First-principles data

With DFT-HSE06, we obtain for Cd substituting for Pt in Pt2B (P63/mmc) (1 in 16) a mean density of states in a window of roughly ±0.4 eV centred on E$_{F}$ of 0.332 states/eV per atom.
Calculations on a neutral platinum vacancy in RhPt (I4$_{1}$/amd) (32 atoms per supercell) with mBEEF yield a mean density of states in a window of roughly ±0.4 eV centred on E$_{F}$ of 1.457 states/eV per atom.
Calculations on a neutral indium vacancy (site 2 of 8) in In$_{8}$N$_{5}$P$_{3}$ (Pm) (32 atoms per supercell) with HISS (remark: doubtful: a label or description may not fit the structure that was computed) yield a mean density of states in a window of roughly ±0.4 eV centred on E$_{F}$ of 0.083 states/eV per atom.
Calculations on zinc on the aluminum site in MnAl$_{2}$Si (P6$_{3}$/mmc) (1 of 16 replaced) with DFT-PBEsol yield a mean density of states in a window of roughly ±0.4 eV centred on E$_{F}$ of 0.491 states/eV per atom.
With DFT-r2SCAN, we obtain for η-Mn$_{3}$N$_{2}$ (-2.4% strain applied along the [001] axis) a mean density of states in a window of roughly ±0.4 eV centred on E$_{F}$ of 0.309 states/eV per atom, a maximum zone-centre phonon frequency ω$_{max}$ of the modelled cell of 697.8 1/cm and a highest spin magnetic moment among all atomic sites of 3.493 Bohr magnetons. Measurements on unstrained Mn3N2 (I4/mmm) find an ordered moment of 3.4 μB (for Mn, 11 K, neutron powder diffraction).
With DFT-r2SCAN, we obtain for iron on the silicon site in Hf$_{5}$Si$_{3}$ (P6$_{3}$/mcm) (1 of 12 replaced) (remark: doubtful) a mean density of states in a window of roughly ±0.4 eV centred on E$_{F}$ of 0.512 states/eV per atom, a net spin magnetisation per cell of 2.582 Bohr magnetons and a highest spin magnetic moment among all atomic sites of 2.515 Bohr magnetons.
Calculations on MoAl (Fd$\bar{3}$m) with DFT (LDA) (remark: doubtful: the average over energy may be far from the value at the Fermi level itself, and can even change the other way) yield a mean density of states in a window of roughly ±0.4 eV centred on E$_{F}$ of 0.371 states/eV per atom.
Calculations on a neutral Sc-on-Zn antisite (site 2 of 3) in Sc3Pd2Zn7 (C2/m) (36-atom cell) with SOGGA yield a mean density of states in a window of roughly ±0.4 eV centred on E$_{F}$ of 0.753 states/eV per atom.
With DFT-r2SCAN, we obtain for SnPb$_{3}$ (R3m) a mean density of states in a window of roughly ±0.4 eV centred on E$_{F}$ of 0.225 states/eV per atom, an isotropic shear modulus μ (Hill approximation) of 12.22 GPa, an E$_{Hill}$ of 32.53 GPa, a c$_{11}$ of 50.32 GPa, a c$_{12}$ of 23.42 GPa and a c$_{13}$ of 22.01 GPa.
Calculations on Ga2Sn4BiAs (Aem2) (+1.2% biaxial strain in the (001) plane) with DFT-r2SCAN yield a mean density of states in a window of roughly ±0.4 eV centred on E$_{F}$ of 0.123 states/eV per atom, an energy relative to the unstrained structure of 1.909 meV per atom and a ⟨σ$_{∥}$⟩ (tension positive) of 0.795 GPa.
Calculations on Pt$_{2}$Pd$_{2}$SiGe (P4/nmm) (2/2 superlattice) with vdW-DF3-opt2 yield a mean density of states in a window of roughly ±0.4 eV centred on E$_{F}$ of 0.213 states/eV per atom.
Calculations on Nb$_{10}$Sn$_{7}$ (P$\bar{3}$1m) with DFT-PBEsol yield a mean density of states in a window of roughly ±0.4 eV centred on E$_{F}$ of 0.653 states/eV per atom, an isotropic shear modulus μ (Hill approximation) of 62.24 GPa, an E$_{Hill}$ of 165.1 GPa, a c$_{11}$ of 257.7 GPa, a c$_{12}$ of 108.2 GPa and a c$_{13}$ of 111.6 GPa.